AgInZn6 (Pmm2)
functional: DFT (r2SCAN)
energy above the hull (EAH): 83 meV atom⁻¹
E_coh per atom: 1.71 eV per atom
density of states at the Fermi level: 0.25 per eV per atom
band value of the electronic specific heat coefficient: 4.64 mJ/(mol K²)
density: 8.02 g/cc

ZrRuCoGa (F-43m)
functional: PBEsol+DMFT
electronic heat capacity coefficient: 1.228 mJ/(mol K²)

MnPdPtGa (I-4m2)
functional: DFT (r2SCAN)
energy above the hull (EAH): 54 meV atom⁻¹
E_coh per atom: 4.62 eV per atom
density of states at the Fermi level: 0.29 per eV per atom
band value of the electronic specific heat coefficient: 2.68 mJ/(mol K²)
density: 12.04 g/cc
formation energy with SOC: -0.638 eV per atom

AlPt2 (Pmma)
functional: DFT (r2SCAN)
energy above the hull (EAH): 0.0 meV atom⁻¹
E_coh per atom: 5.89 eV per atom
density of states at the Fermi level: 0.17 per eV per atom
band value of the electronic specific heat coefficient: 1.20 mJ/(mol K²)
density: 15.8 g/cc
formation energy with SOC: -0.872 eV per atom
measured: formation enthalpy = -264 kJ/mol, or -0.9121 eV/atom (quoted from the de Boer 1988 and Pretorius 1991 compilations)